Simulation summary

Ni3In4 in C2/m
functional: PBEsol+DMFT
electronic heat capacity coefficient: 10.521 mJ/(mol K²)

NbCo3 in I4/mmm, at 3 GPa
functional: PBEsol+DMFT
electronic heat capacity coefficient: 26.088 mJ/(mol K²)

TiPd2Zn3 in P4mm, (110) surface, 6.7 Å film
functional: PBEsol+DMFT
electronic heat capacity coefficient: 9.342 mJ/(mol K²)

VSi5C6 in P3m1
functional: PBEsol+DMFT
electronic heat capacity coefficient: 15.64 mJ/(mol K²)

VTiO4 in #109
functional: PBEsol+DMFT
electronic heat capacity coefficient: 42.222 mJ/(mol K²)

FeGaIn in Pmmm
functional: PBEsol+DMFT
electronic heat capacity coefficient: 8.304 mJ/(mol K²)

CuCo in #166, under an applied pressure of 10 GPa
functional: PBEsol+DMFT
electronic heat capacity coefficient: 34.60 mJ/(mol K²)

Ga10NiLa2 in #139, (100) biaxial strain, ε = +1%
functional: PBEsol+DMFT
remark: doubtful: the k-mesh, or the interpolation on it, may be too coarse
electronic heat capacity coefficient: 9.62 mJ/(mol K²)

In2Co2Pd3 in #12, under biaxial strain of +3% in the (100) plane, other dimensions fixed
functional: PBEsol+DMFT
electronic heat capacity coefficient: 95.41 mJ/(mol K²)

PbCo2LaSi in #107
functional: PBEsol+DMFT
electronic heat capacity coefficient: 9.895 mJ/(mol K²)

FeIn4 in Im-3m
functional: PBEsol+DMFT
electronic heat capacity coefficient: 40.085 mJ/(mol K²)

CrZr6As2 in #189, under an applied pressure of 15 GPa
functional: PBEsol+DMFT
electronic heat capacity coefficient: 16.245 mJ/(mol K²)

GaCoBa2 in #160, +1% [11-20] uniaxial strain, lateral dimensions fixed
functional: PBEsol+DMFT
electronic heat capacity coefficient: 11.916 mJ/(mol K²)

Rh3Cr in #221
functional: PBEsol+DMFT
electronic heat capacity coefficient: 30.316 mJ/(mol K²)

hexagonal iron germanide (FeGe) in #191, uniaxial [0001] strain of +3%
functional: PBEsol+DMFT
electronic heat capacity coefficient: 53.50 mJ/(mol K²)
experiment: FeGe (P213): Sommerfeld coefficient 10.6 mJ/(mol K²) (at low temperatures, from the heat capacity, on single crystals)

Ag3Pd2 in #166
functional: PBEsol+DMFT
electronic heat capacity coefficient: 3.110 mJ/(mol K²)

RhSn2 in I4/mcm, +2% biaxial strain in the (001) plane
functional: PBEsol+DMFT
electronic heat capacity coefficient: 2.784 mJ/(mol K²)

Rh5Co3 in #123, keeping the Co3Pt5 lattice
functional: PBEsol+DMFT
electronic heat capacity coefficient: 90.96 mJ/(mol K²)

PbNi5As in #123
functional: PBEsol+DMFT
electronic heat capacity coefficient: 17.227 mJ/(mol K²)

AuNb in #67
functional: PBEsol+DMFT
electronic heat capacity coefficient: 3.160 mJ/(mol K²)

CaPdPtGa2 in I-4m2
functional: PBEsol+DMFT
electronic heat capacity coefficient: 5.535 mJ/(mol K²)

Al5Pt2Co2Ru in #38
functional: PBEsol+DMFT
electronic heat capacity coefficient: 9.36 mJ/(mol K²)

Co2NbSi in #225
functional: PBEsol+DMFT
electronic heat capacity coefficient: 26.552 mJ/(mol K²)

FeSi2 in Fm-3m, (110) surface, 9.4 Å film
functional: PBEsol+DMFT
electronic heat capacity coefficient: 6.504 mJ/(mol K²)

L12 TiPd3 in Pm-3m
functional: PBEsol+DMFT
electronic heat capacity coefficient: 3.996 mJ/(mol K²)

InIr2Ti in #139
functional: PBEsol+DMFT
electronic heat capacity coefficient: 2.748 mJ/(mol K²)

VCo in #221
functional: PBEsol+DMFT
electronic heat capacity coefficient: 28.90 mJ/(mol K²)

Zn3HfTi2 in #123
functional: PBEsol+DMFT
electronic heat capacity coefficient: 3.726 mJ/(mol K²)

PdWTe3Se in #156
functional: PBEsol+DMFT
electronic heat capacity coefficient: 6.390 mJ/(mol K²)

AlTa2Ti3C2 in #156, keeping the Zr3Ta2AlC2 lattice
functional: PBEsol+DMFT
electronic heat capacity coefficient: 25.568 mJ/(mol K²)

Zr2VSe6 in #162
functional: PBEsol+DMFT
electronic heat capacity coefficient: 47.133 mJ/(mol K²)

CrMnB8 in #10
functional: PBEsol+DMFT
electronic heat capacity coefficient: 13.10 mJ/(mol K²)